Computed values

When a random mixed crystal of NixCo1−xO (x = 0.75) [Fm-3m] is calculated with r²SCAN+U, the formation energy per atom is -1.23 eV atom⁻¹.
When hexagonal HfZnNiAl [P63mc] is calculated with r²SCAN, the calculated bandgap energy is 0.00 eV.
When ZrSn7O16 [P1] is calculated with r²SCAN, the mean atomic volume is 11.0 Å³ per atom.
We ran r²SCAN+rVV10 on orthorhombic Cs2HgGaI3 [Immm] and found that its DOS at EF is 0.016 per eV per atom.
We ran r²SCAN on tetragonal LaPdAsO [P4/nmm] and found that its absorption cross section per unit volume of a small sphere in water from 400 to 700 nm is 9.4 μm²/μm³ and its absorption cross section per unit volume of a small sphere in water from 700 to 1350 nm is 17 μm²/μm³.
When orthorhombic calcium magnesium dioxide [Pmmn] is calculated with r²SCAN, the electron effective mass m* is 0.75 m0.
We ran r²SCAN+U on trigonal CrUMoO6 [P-31c] and found that its valence band effective density of states Nv at 300 K is 1.8e+20 cm^-3, its spacing between the uppermost valence band and the next one of like spin is 0.10 eV and its depth of the opposite-spin valence-band top below the VBM is 1.32 eV.
We ran r²SCAN on L12 LiAl3 and found that its interband contribution to ε2 at 0.5 eV is 14, its interband contribution to ε2 at 0.75 eV is 38, its interband contribution to ε2 at 1 eV is 51, its interband contribution to ε2 at 1.25 eV is 48, its interband contribution to ε2 at 1.5 eV is 33 and its interband contribution to ε2 at 2 eV is 34.
We ran r²SCAN on monoclinic La8PtIn2 [C2/m] and found that its intensity reflection coefficient at 450 nm is 63 %, its intensity reflection coefficient at 550 nm is 62 %, its intensity reflection coefficient at 633 nm is 63 % and its intensity reflection coefficient at 650 nm is 63 %.
We ran r²SCAN on tetragonal SrPdAu4In [I-4m2] and found that its DOS at EF is 0.44 per eV per atom.
We ran r²SCAN+rVV10 on a RbLuO2(0001)/trigonal GeO2(10-10) stack and found that its work per unit area to separate the interface into two free surfaces is 0.59 J m⁻².
We ran r²SCAN+rVV10 on rhombohedral K3Ag3MgBr8 [R-3m] and found that its electron effective mass mn* (density of states) is 0.33 m0, its effective density of states in the conduction band at 300 K is 4.7e+18 cm^-3, its spacing of the two lowest CBs is 1.32 eV, its hole effective mass mh* is 2.6 m0, its density of states effective mass of holes is 6.1 m0 and its valence band effective density of states Nv at 300 K is 3.7e+20 cm^-3.
When monoclinic Cs2Ca2US6 [C2/m] is calculated with r²SCAN+rVV10 shifted to the HSE06 gap, the index of refraction at 589 nm almost perpendicular to the ab-plane is 2.20, the refractive index n at 5° from [100] (λ = 589 nm) is 2.30 and the nb(589 nm) is 2.32.
We ran r²SCAN+rVV10 on hexagonal Bi3OTe3 [P63/m] and found that its real part of the dielectric function at 633 nm is 17 and its ε2 at 633 nm is 9.2.
When trigonal CV2 [P-3m1] is calculated with HSE12s, the calculated bandgap energy is 0.00 eV. As measured, VC0.5 (alloy, orthorhombic, Pbcn) has a band gap of 0 eV (a metal, no gap).
When monoclinic BaZrSi2O7 [P21/c] is calculated with r²SCAN, the phonon free energy at 50 K is 82 meV atom⁻¹, the phonon free energy at 100 K is 81 meV atom⁻¹, the phonon free energy at 200 K is 72 meV atom⁻¹, the phonon free energy at 298 K is 57 meV atom⁻¹, the phonon free energy at 600 K is -23 meV atom⁻¹ and the phonon free energy at 1000 K is -181 meV atom⁻¹.
We ran r²SCAN on tetragonal ordered Ta0.5Nb0.5O2 [I41md] and found that its magnetic moment per atom is 0.00 Bohr magnetons per atom.
When tetragonal CaCoBN [P4/nmm] is calculated with r²SCAN, the logarithmic volume derivative of the magnetic moment is 1.10 and the bulk modulus (K) is 135 GPa.
We ran r²SCAN on tetragonal chromium orthoniobate [P-421m] and found that its shear modulus is 108 GPa and its Young's modulus of elasticity is 280 GPa. In experiments on CrNbO4 (alloy, P42/mnm), the shear modulus is 100 GPa and the Young's modulus is 253 GPa.
We ran r²SCAN on Ca3Rh4Sn2 [C2/m] and found that its bulk elastic modulus is 76 GPa.
We ran r²SCAN+rVV10 on monoclinic MoO(P2O7) [C2/m] and found that its hole effective mass along the b axis is 2.6 m0.
We ran r²SCAN+U on trigonal AgCoInF6 [P-31c] (temperature: 300 K) and found that its phonon thermal conductivity in the a direction inside one 100 nm grain is 1.4 W m-1 K-1, its lattice contribution to the thermal conductivity along b within one grain of size 100 nm is 1.4 W m-1 K-1 and its intragranular κ_lat along the c axis (grain size 100 nm) is 0.83 W m-1 K-1.
We ran r²SCAN on a neutral Mg vacancy in Sr-åkermanite (Sr2MgSi2O7) [P-421m] (Mg-rich) and found that its change in net magnetisation is 0.0 μ_B.
We ran r²SCAN on monoclinic Sr2LaNbO6 [P21/c] and found that its E_hull is 16 meV atom⁻¹, its cohesive energy Ec is 6.39 eV atom⁻¹ and its D_calc is 5.55 g/cc.
We ran r²SCAN and r²SCAN+rVV10 on K2S2 [P-62m] (remark: signs depend on the cell's orientation) and found that its electronic part of the linear electro-optic coefficient r11 is 0.06 pm/V.
When holes in AgGa5Se4S4 [P-42m] is calculated with HSE06+SOC, the thermopower at 600 K for a doping level of 1e+18 cm⁻³ is 680 uV/K, the thermopower at 600 K for a doping level of 1e+19 cm⁻³ is 481 uV/K, the thermopower at 600 K for a doping level of 1e+20 cm⁻³ is 283 uV/K and the thermopower at 600 K for a doping level of 1e+21 cm⁻³ is 96 uV/K.
We ran HSE06 on tetragonal Ba8Bi4O3 [I4/mmm] and found that its calculated bandgap energy is 0.00 eV.
When a Cu_i center in melt-quenched amorphous WO3 (site-averaged) is calculated with HSE06 (remark: this method failed its lab check; a learned potential made the glass; the carrier often lies away from the defect), the triple donor level (+3/+2) above Ev is 0.76 eV, the triple donor level (+3/+2) below Ec is 3.01 eV, the donor level (+1/0) above Ev is 3.36 eV and the donor level (+1/0) below Ec is 0.41 eV.
When tetragonal Ag2BeSnTe4 [I-42m] is calculated with r²SCAN+rVV10, the EFG asymmetry parameter η at the Te site is 0.51.
We ran r²SCAN on tetragonal K2HgO2 [I4/mmm] and found that its K 3p PDOS per atom integrated over occupied states is 6.0, its K 3p-band center vs. VBM (occupied states) is -12.34 eV, its Hg 5d PDOS per atom integrated over occupied states is 9.6, its Hg 5d-band center vs. VBM (occupied states) is -6.42 eV, its O 2p PDOS per atom integrated over occupied states is 5.2 and its O 2p-band center vs. VBM (occupied states) is -1.20 eV.
When melt-quenched amorphous HfLaON (24.3 at.% Hf, 15.5 at.% La, 36.7 at.% O and 23.5 at.% N) is calculated with r²SCAN+rVV10 (remark: a learned potential made the glass; this method failed its lab check; its conductivities tend to be low), the kAF (T = 100 K) is 0.411 W m-1 K-1, the kAF (T = 150 K) is 0.538 W m-1 K-1, the kAF (T = 200 K) is 0.632 W m-1 K-1, the kAF (T = 250 K) is 0.697 W m-1 K-1, the kAF (T = 400 K) is 0.800 W m-1 K-1 and the kAF (T = 500 K) is 0.832 W m-1 K-1.
We ran r²SCAN on a random mixed crystal of AgGaxIn1−xO2 (x = 0.5) [R-3m] and found that its mixing enthalpy is 21.0 meV atom⁻¹, its interaction parameter of mixing Ω_mix is 0.335 eV per shared site, its D_calc is 7.25 g/cc and its (V − V_Vegard)/V_Vegard is -0.2 %.